crystal  symmetry  case  method  remark  computed electronic band gap [eV]  experimental value
PbTm₂Se₄  Pnma, No. 62  -  HSE06  4f levels left out  2.63  -
NbPd₂  Immm, No. 71  +3% uniaxial strain along [100], other dimensions held  r²SCAN  -  0.00  -
PbO2  Fm-3m  -  r2SCAN+D3(BJ)  -  0.00  PbO2 (β, P42/mnm): optical gap 1.7 eV
ordered In₀.₂Ga₀.₈P₀.₂As₀.₈  R3m, No. 160  at 1 GPa  TASK  -  1.15  -
t-hafnium dioxide  -  -  DD-r2SCANH with spin-orbit coupling  -  7.15  HfO2 (P21/c): band gap 5.9 eV
C₁₁H₂₀N₂S₃  P1, No. 1  -  HSE06+D3(BJ)  -  3.41  -
K₃FeSe₃  P2₁/c, No. 14  -  HSE06  -  2.44  -
Al₄N₃P  Cm, No. 8  -  LDA  -  0.34  -
NaCl-type barium polonide  -  -  DD-RSH-CAM with spin-orbit coupling  -  1.67  -
BaSnAs2  I4/mcm  -  HSE06  -  0.28  -
TlNpF5  Immm  -  HSE06  -  4.02  -
CuMg2Co3O8  R3m  -  HSE06  -  1.13  -
Li₆CuB₄O₁₀  P1, No. 1  -  HSE06  -  4.24  -
MgV₆O₅F₁₉  P1, No. 1  -  HSE06  -  2.23  -
In₆GaB₃P₄As₆  C2, No. 5  -  HSE06  -  0.67  -
ordered Mg₀.₅Cd₀.₂₅Zn₀.₂₅S  P3m1, No. 156  P3m1 order with 20% unlike pairs  HSE06  -  3.04  -
TeO₂F₂  P4/mmm, No. 123  -  rMGGAC  -  1.50  -
Bi₃O₄Cl  C2/c, No. 15  on the r2SCAN structure  DD-r2SCANH with spin-orbit coupling  -  4.03  optical gap 2.79 eV (at an unstated temperature, on a powder)
ScMg₃Rh₃  Cmmm, No. 65  -  r²SCAN  -  0.00  -
Zr₂TaMo₃  R3̄m, No. 166  -  r²SCAN  -  0.00  -
Tl₂CuInF₆  Fm3̄m, No. 225  -  HSE06  -  2.21  -
Li2TlMnCl6  P-1  -  HSE06  -  1.13  -
Sr3Ca5  R-3m  -  r²SCAN  -  0.00  -
LaCe3Ac4N8  R-3m  -  HSE06  -  0.00  -